DFT results

ordered Sc0.5Al0.5N [P4/nmm, tetragonal], +1.6% biaxial strain in the (001) plane | DFT-r2SCAN | strain-induced change in total energy: 6.015 meV per atom | mean in-plane stress σ_∥ (positive = tensile): 6.070 GPa
wurtzite AlSb [P63mc] | DFT-r2SCAN | static ε_r: 11.3; vs experiment: AlSb (zincblende, F-43m): static permittivity 11
LiSi8 (lithium silicide) [P-43m, cubic] | DFT-PBEsol | calculated density: 2.33 g/cm³ | Fermi-level density of states: 0.27 per eV per atom
SiO2: α-quartz with 1 N and 3 O added, in charge state −1, structure 3141f9 | PBEsol | energy relative to the initial configuration: -7.90 eV
PdPS (palladium phosphide sulfide) [P21/c, monoclinic] | HSEsol | total magnetic moment per atom: 0.00 μB/atom
Zr-Ag compound Zr2Ag [I4/mmm, tetragonal], +0.75% biaxial strain in the (001) plane | PET-OMat-S (machine-learned potential) | volume: 21.6 Å^3/atom; vs experiment: unstrained Zr2Ag (I4/mmm): volume 21.08 Å³/atom (diffraction)
Nb-Cu compound NbCu [P63/mmc, hexagonal] | vdW-DF2 | frequency of the lowest Γ-point optical mode (negative values denote imaginary frequencies): 121.1 cm⁻¹
K2Al2Sb2O7 [P-3m1, trigonal] | DFT-HSE06 | computed band gap E_g: 4.59 eV